According to r2SCAN + SOC, holes in Ba3 S2 Te1 [#164] has a Seebeck coefficient at 300 K (doping 1e+18 per cm³) of 481 μV/K, a Seebeck coefficient at 300 K (doping 1e+19 per cm³) of 288 μV/K, a Seebeck coefficient at 300 K (doping 1e+20 per cm³) of 121 μV/K and a Seebeck coefficient at 300 K (doping 1e+21 per cm³) of 30 μV/K.
At the r2SCAN+rVV10 level, the lead telluride PbTe2 [#58] shows a mean Bader charge (Pb) of 0.75 e and a mean Bader charge (Te) of -0.37 e.
At the r2SCAN level, intermetallic MgTa3Ru4 [#47] shows a states at the Fermi level of 0.37 per eV per atom.
At the mBEEF level, the strontium copper aluminum nitride SrCuAlN [#129] (remark: doubtful: it includes the strain energy of another functional's geometry) shows a formation energy of -0.60 eV/atom.
According to PBEsol, L10 MnIr [P4/mmm] has a current weighted mean free path at 300 K of 14 nm and a size of the currents spin polarisation of 0.0 %.
According to r2SCAN+rVV10 and HSE06, C13H14Cl2CoN2 [#44] has a strongest infrared line of 1048 cm-1, a strongest infrared line's intensity of 979 km/mol, a total infrared intensity of 3594 km/mol and a highest polar longitudinal frequency of 3451 cm-1.
At the MEAM (force field) level, intermetallic FeCo3Ni8 [#162] shows a shear modulus (Hill average) of 89.96 GPa, a Young's modulus (Hill average) of 234.8 GPa, an elastic constant C11 of 328.6 GPa, an elastic constant C12 of 143.4 GPa, an elastic constant C13 of 127.2 GPa and an elastic constant C33 of 356.3 GPa.
As measured, unstrained AgSbS2 (C2/c) has a volume of 23.17 Å³/atom (diffraction). According to PET-OMat-S (machine-learned potential), alpha-AgSbS2 [C2/c] (-1.2% biaxial strain in the (100) plane) has a volume of 24.2 Å³/atom.